formula  space group  case  experimental value  method  remark  volume [Å³ per atom]
GdFeSi  P4/nmm  -  -  r2SCAN  -  18.4
trigonal CsGa(SO$_{4}$)$_{2}$  P$\bar{3}$  -  -  r2SCAN+rVV10  -  14.4
tetragonal Ti$_{4}$TaRu$_{3}$Al$_{2}$  P4mm  -  -  MACE-MPA-0 (machine-learned potential)  -  15.4
hexagonal HfZrAsP  P6$_{3}$mc  -  -  PET-OMat-S (machine-learned potential)  -  19.2
trigonal vanadium ditelluride (VTe$_{2}$)  P$\bar{3}$m1  -  VTe2 (C2/m): volume 24.47 Å³/atom (diffraction)  LDA  doubtful  22.7
trirutile magnesium tantalate  -  uniaxially strained by +1.6% along [110]  unstrained MgTa2O6 (P42/mnm): volume 11.38 Å³/atom (diffraction)  HSE06  -  11.5
SrNbNO2  P4mm  -  -  PBEsol  -  13.6
AuFe3MnN4  R3m  -  -  r2SCAN  -  11.7